DFT results

compound & space group & system & expt. & method & remark & calculated bandgap [eV] \\
\hline
fluorite-type barium dibromide & Fm3̄m, #225 & - & - & optB88-vdW & - & 4.4 \\
C₈H₈Cl₄N₄Pt & Cmce, #64 & - & - & r2SCAN+rVV10 & - & 2.4 \\
Sn₂GeSiO₈ & Cmmm, #65 & - & - & DFT-HSE06 & - & 3.5 \\
Ti4VC4 & I4/m & - & - & optB88-vdW+SOC & - & 0.0 \\
CaGdO2 & R-3m & - & - & DFT-HSE06 & - & 0.0 \\
UCu2Si2 & I4/mmm & - & band gap 0 eV (a metal, no gap) & DFT-HSE06 & - & 0.0 \\
K6CdAs2Se & R-3m & - & - & DD-RSH-CAM with spin-orbit coupling & - & 2.2 \\
barium metatitanate (BaTiO₃) & P2₁/m, #11 & (001)-oriented surface, d_slab = 18.9 Å & BaTiO3 (perovskite): band gap 3.2 eV (approximate, undoped) & vdW-DF & - & 3.8 \\
hexagonal zirconium(II) oxide & - & +1.6% [11̄00] uniaxial strain, lateral dimensions fixed & - & LAK & - & 0.0 \\
Ag2BiIF4 & Pnma & - & - & DFT-HSE06 & - & 2.6 \\
Mn₇V₅O₁₆ & P2₁/c, #14 & - & - & DFT-HSE06 & - & 1.7 \\
HfIrCuSn & I-4m2 & - & - & DFT-HSE06 & - & 0.6 \\
CuAu-ordered GaAlN₂ & - & - & - & DFT-HSE06 & - & 4.2 \\
BeZnSe2 & Pmc21 & - & - & PBEsol+D3(BJ) & - & 2.2 \\
HoMoO₄F & P2₁/c, #14 & - & - & DFT-HSE06 & 4f levels left out & 5.2 \\
Mn₆C₂N & P3̄1m, #162 & - & - & DFT-r2SCAN & - & 0.0 \\
RbLiCdO₂ & C2/m, #12 & biaxially strained by +3% in the (001) plane & - & r2SCAN+D3(BJ)-ATM & - & 1.6 \\
Fe₃PtAs₄ & Pm, #6 & - & - & DFT-HSE06 & - & 0.0 \\
Cd₄BeTe₅ & I4̄, #82 & - & - & DFT-HSE06 & - & 1.9 \\
MgRhF₅ & C2/c, #15 & - & - & DFT-HSE06 & - & 3.6 \\
Y₄SbAs₂P & P2/m, #10 & - & - & DFT-HSE06 & - & 0.0 \\
CaAgAuIn & F4̄3m, #216 & - & - & GAM & - & 0.0 \\
Pt4PdAu & P2/m & - & - & DFT-HSE06 & - & 0.0 \\
BeSiAsP & Cc & - & - & an optimally tuned hybrid with spin-orbit coupling & - & 1.8 \\